How well do first-principles methods describe diamond-cubic Ge (Fd-3m)?

Thermal expansion at 300 K
- calculated, DFT (r2SCAN): 6.4 10⁻⁶/K
- calculated, PET-OMAD-S (machine-learned potential): 5.425 10⁻⁶/K
- calculated, DFT-PBEsol: 6.279 10⁻⁶/K
- calculated, DFT (LDA): 5.608 10⁻⁶/K
- calculated, DFT-PBE: 7.369 10⁻⁶/K
- expt.: 5.57 10⁻⁶/K (diamond)
- expt.: 6 10⁻⁶/K (diamond cubic, 300 K)

Grüneisen parameter at 300 K
- calculated, DFT (LDA): 0.703
- calculated, DFT-PBEsol: 0.756
- calculated, DFT-PBE: 0.814
- calculated, PET-OMAD-S (machine-learned potential): 0.611
- calculated, DFT (r2SCAN): 0.801
- expt.: 0.785 (295 K, from compiled thermal expansion)
- expt.: 0.72 (298 K)

Pressure slope of the gap
- calculated, DFT (r2SCAN): 135 meV/GPa
- expt.: 51 meV/GPa (indirect gap)
- expt.: 50 meV/GPa
- expt.: 48 meV/GPa

Heat capacity at 300 K
- calculated, DFT (LDA): 23.14 J/(K mol Ge)
- calculated, DFT (r2SCAN): 23.1 J/(K mol Ge)
- calculated, DFT-PBEsol: 23.24 J/(K mol Ge)
- calculated, DFT-PBE: 23.39 J/(K mol Ge)
- calculated, PET-OMAD-S (machine-learned potential): 23.24 J/(K mol Ge)
- expt.: 23.4 J/(mol K) (heat capacity, diamond, 298 K)
- expt.: 22.5 J/(mol K) (heat capacity, diamond, 300 K)
- expt.: 23.5 J/(mol K) (heat capacity, 293 K)
- expt.: 23.2 J/(mol K) (heat capacity, diamond, 300 K)

Transverse speed of sound
- calculated, r2SCAN+D3: 3.24 km/s
- calculated, r2SCAN+rVV10: 3.22 km/s
- calculated, MACE-MPA-0 (machine-learned potential): 2.867 km/s
- calculated, DFT (LDA): 3.144 km/s
- calculated, rSCAN: 3.228 km/s
- calculated, SevenNet-0 (machine-learned potential): 1.504 km/s
- calculated, optB88-vdW: 2.98 km/s
- calculated, DFT (r2SCAN): 3.23 km/s
- calculated, RPBE: 2.895 km/s
- calculated, r2SCAN+D4: 3.24 km/s
- calculated, WC: 2.974 km/s
- calculated, DFT-PBEsol: 3.012 km/s
- calculated, DFT-PBE: 2.959 km/s
- calculated, revTPSS: 3.05 km/s
- expt.: 3.1 km/s (293 K)
- expt.: 3.207 km/s (cubic, 0 K)

Highest zone-center phonon (calculated without LO-TO splitting)
- calculated, WC: 286.5 cm⁻¹
- calculated, rSCAN: 297.2 cm⁻¹
- calculated, BEEF-vdW: 270 cm⁻¹
- calculated, PET-OMAD, harmonic, on a structure that the potential relaxed and DFT didn't: 284 cm⁻¹
- calculated, DFT (r2SCAN): 297 cm⁻¹
- calculated, hybrid DFT (HSE06): 303 cm⁻¹
- calculated, r2SCAN+rVV10: 299.6 cm⁻¹
- calculated, vdW-DF-cx: 286 cm⁻¹
- calculated, DFT-PBEsol: 285.6 cm⁻¹
- calculated, DFT-PBE: 274.8 cm⁻¹
- calculated, PET-OMAD-S (machine-learned potential): 283.9 cm⁻¹
- calculated, PBE+SOC: 263.4 cm⁻¹
- calculated, SevenNet-l3i5 (machine-learned potential): 223.6 cm⁻¹
- calculated, PBE0: 305 cm⁻¹
- expt.: 300 cm⁻¹ (at room temperature, by Raman spectroscopy, on intrinsic Ge)
- expt.: 301 cm⁻¹ (Raman spectroscopy)

Bulk modulus
- calculated, CHGNet 0.3.0 (machine-learned potential): 53.67 GPa
- calculated, DFT-PBE: 59.56 GPa
- calculated, WC: 68.12 GPa
- calculated, r2SCAN+rVV10: 74 GPa
- calculated, r2SCANh: 74.8 GPa
- calculated, GFN1-xTB (tight binding): 69.44 GPa
- calculated, r2SCAN+D3: 73.6 GPa
- calculated, PBE0: 74.3 GPa
- calculated, PBE+D3(BJ): 60.56 GPa
- calculated, PET-MAD-S 1.6 (machine-learned potential): 59.84 GPa
- calculated, HSEsol: 78.1 GPa
- calculated, DFT-PBEsol: 67.78 GPa
- calculated, DFT (r2SCAN): 71.5 GPa
- calculated, DFT (LDA): 72.54 GPa
- expt.: 75.8 GPa
- expt.: 75 GPa (diamond, 300 K)
- expt.: 77.2 GPa (diamond, 298 K)
- expt.: 77 GPa (diamond structure, single crystal)

Hole mobility at 300 K
- calculated, PBEsol on HSE06 bands + SOC: 1828 cm²/(V s)
- expt.: 1820 cm²/(V s) (diamond, 298 K)
- expt.: 1900 cm²/(V s) (cubic, 300 K)

LO phonon
- calculated, r2SCAN+D3: 301 cm⁻¹
- calculated, optB88-vdW: 272 cm⁻¹
- calculated, hybrid DFT (HSE06): 303 cm⁻¹
- calculated, DFT (LDA): 291 cm⁻¹
- calculated, revPBE: 268 cm⁻¹
- calculated, DFT (r2SCAN): 297 cm⁻¹
- calculated, DFT-PBE: 272 cm⁻¹
- calculated, revTPSS: 292 cm⁻¹
- calculated, PET-OMAD, harmonic, on a structure that the potential relaxed and DFT didn't: 284 cm⁻¹
- calculated, AM05: 286 cm⁻¹
- calculated, DFT-PBEsol: 285 cm⁻¹
- calculated, r2SCAN+D4: 300 cm⁻¹
- calculated, MS2: 297 cm⁻¹
- calculated, PBE0: 305 cm⁻¹
- expt.: 301 cm⁻¹ (300 K)

Debye temperature
- calculated, revPBE: 337 K
- calculated, r2SCAN+D3: 375 K
- calculated, DFT (LDA): 369.5 K
- calculated, hybrid DFT (HSE06): 378 K
- calculated, DFT (r2SCAN): 373.8 K
- calculated, PBE+D3(BJ): 341.8 K
- calculated, BLYP: 323 K
- calculated, BEEF-vdW: 335 K
- calculated, Tersoff (force field): 382.9 K
- calculated, DFT-PBEsol: 349.3 K
- calculated, PBE0: 380 K
- calculated, DFT-PBE: 337.4 K
- calculated, PET-OMat-S (machine-learned potential): 328.3 K
- calculated, rVV10: 319.9 K
- expt.: 374 K (diamond, 300 K)
- expt.: 360 K (diamond type)
- expt.: 373 K (compiled low-temperature limit)
- expt.: 366 K (calorimetric, low-temperature limit)